Calculated properties

Formula & Space group & Case & Theory & Remark & Result & experiment \\
\hline
CuCPS & Pm, no. 6 & - & DFT-HSE06 & - & calculated electronic band gap 1.03 eV & - \\
La$_{5}$Ag$_{4}$Au & P4/mmm, no. 123 & - & DFT-r2SCAN & - & La 5d orbital occupancy per atom 2.2; centre of gravity of the occupied La 5d states with respect to the Fermi energy -1.85 eV; La 4f orbital occupancy per atom 0.2; centre of gravity of the occupied La 4f states with respect to the Fermi energy -1.62 eV; Ag 4d orbital occupancy per atom 9.7; centre of gravity of the occupied Ag 4d states with respect to the Fermi energy -5.04 eV & - \\
Sc$_{7}$Ti$_{4}$N$_{12}$(1$\bar{1}$0) slab & P$\bar{1}$, no. 2 & - & DFT-PBEsol & - & γ$_{surf}$ 1.46 J/m² & - \\
TaPd$_{6}$Ag & P4/mmm, no. 123 & - & DFT-r2SCAN & - & mass per unit volume 12.54 g cm⁻³; formation energy with respect to competing phases -7 meV per atom; cohesive energy (E$_{coh}$) 4.76 eV per atom; density of states at the Fermi energy 0.58 per eV per atom & - \\
Mo$_{2}$RhPt & Pmm2, no. 25 & - & DFT-r2SCAN & - & cell volume per atom 14.8 Å^3/atom & - \\
K2NiF4-type Cs2CdCl4 & I4/mmm & - & DFT-HSE06 & - & calculated electronic band gap 4.54 eV & Cs2CdCl4 (Ruddlesden-Popper n=1, I4/mmm): optical gap = 4.91 eV (nanostructure, 11 nm, diffuse reflectance UV-vis) \\
S & C2/m & at 2 GPa & HSE06+D3(BJ) & - & calculated direct band gap 1.560 eV & - \\
SrGaO(BO3) & Pccn & - & DFT-HSE06 & - & calculated direct gap E$_{g}$^dir 5.73 eV; calculated E$_{g}$^SOC 5.73 eV & - \\
Co$_{3}$Ni$_{7}$(11$\bar{2}$) slab & C2/m, no. 12 & - & DFT-r2SCAN & on (11−2), next to Co & E$_{a}$(H$_{2}$* dissociation, r2SCAN) 0.09 eV; E$_{TS}$ for H$_{2}$ dissociation in r2SCAN -0.21 eV & - \\
Sr$_{7}$CaTi$_{8}$O$_{24}$ & Pm$\bar{3}$m, no. 221 & - & DFT-r2SCAN & - & ⟨q$_{Bader}$⟩(Sr) 1.63 e; ⟨q$_{Bader}$⟩(Ca) 1.65 e; ⟨q$_{Bader}$⟩(Ti) 2.34 e; ⟨q$_{Bader}$⟩(O) -1.32 e & - \\
HfPtCu4 & F-43m & - & DFT-r2SCAN & - & L* 77; a* -11; yellowness (b*) -5; colour coordinate C* (CIELAB) 12 & - \\
CrMnCuAu & I$\bar{4}$m2, no. 119 & - & DFT-r2SCAN & - & magnetic polarization J 0.032 T; spin polarization ratio at the Fermi level 0.0 % & - \\
SrCuP$_{2}$ & Fmm2, no. 42 & - & DFT-r2SCAN & - & Sr 4d PDOS at E$_{F}$ (states/eV/Sr atom) 0.25; Cu 3d PDOS at E$_{F}$ (states/eV/Cu atom) 0.42; P 3p PDOS at E$_{F}$ (states/eV/P atom) 0.61 & - \\
Na$_{2}$Au$_{2}$ThTe$_{4}$ & C2/m, no. 12 & - & r2SCAN shifted to the HSE06 gap + SOC & - & b-axis refractive index at 589 nm 3.58; principal refractive index at 589 nm (axis inclined 15° to c) 3.68; refractive index at 589 nm for light polarized at 38° to a 3.75 & - \\
Au$_{2}$MnGeS$_{4}$ & I$\bar{4}$, no. 82 & using the Ag$_{2}$MnGeS$_{4}$ cell parameters & PBEsol+DMFT & - & largest long-lived d-shell local moment in the paramagnetic state 4.757 μB; largest instantaneous d-shell magnetic moment 4.783 μB & - \\
ordered Rb$_{0.5}$Li$_{1.5}$Se & C2/m, no. 12 & - & r2SCAN shifted to the HSE06 gap & - & E$_{onset}$ (direct absorption, α = 1/μm) 3.62 eV; calculated absorption onset relative to the band gap 0.11 eV; E$_{onset}$ (direct absorption, α = 10/μm) 4.47 eV; absorption coefficient at 589 nm from direct transitions 0.00 per μm; theoretical maximum power conversion efficiency of a 0.5 μm thick solar cell from direct absorption 0.8 % & - \\
orthorhombic CaTiO$_{3}$(100) deposited on wolframite InNbO$_{4}$(110) & - & - & r2SCAN+rVV10 & - & W$_{sep}$ 1.70 J/m²; shortest film–substrate distance 1.89 Å; interfacial dipole energy -0.484 eV & - \\
ordered Zr$_{0.5}$Ti$_{0.5}$Se$_{2}$ & P2/m, no. 10 & biaxial ε$_{∥}$ = +3%, (100) plane & HSE06+D3(BJ) & - & softest optical mode frequency at q = 0 (negative if unstable) 62.56 cm-1 & - \\
AlCr3S4 & Pm-3m & - & LDA, by a search for non-collinear orders & - & total magnetic moment allowing for noncollinear order 0.00 μB per formula unit & - \\
barium borate & Imma, no. 74 & - & DFT-r2SCAN & - & principal component of the electric field gradient at the barium site -2.59 ×10²¹ V/m²; EFG asymmetry parameter η at the Ba site 0.42; Ba quadrupolar coupling constant C$_{Q}$ (absolute value) 14.8 MHz; maximum barium nuclear quadrupole resonance (NQR) frequency 7.60 MHz; principal component of the electric field gradient at the boron site 0.38 ×10²¹ V/m²; EFG asymmetry parameter η at the B site 0.03 & - \\
Ti$_{3}$NbCN$_{3}$ & R3m, no. 160 & - & GFN1-xTB (tight binding) & - & cell volume per atom 8.8 Å^3/atom & - \\
NbMnCoPt & Pmmm & - & r2SCAN + SOC & - & niobium orbital moment m$_{orb}$ for S ∥ c -0.021 μB; μ$_{orb}$ of Nb (spins ∥ b) -0.019 μB & - \\
Tl$_{3}$TeCl & C2/m, no. 12 & - & r2SCAN+rVV10 & - & ΔE$_{f}$ -0.64 eV per atom & - \\
VAl$_{4}$C$_{4}$ & P2$_{1}$/m, no. 11 & - & DFT-r2SCAN & the magnetic order is undecided & net magnetic moment μ 0.11 μB/atom & - \\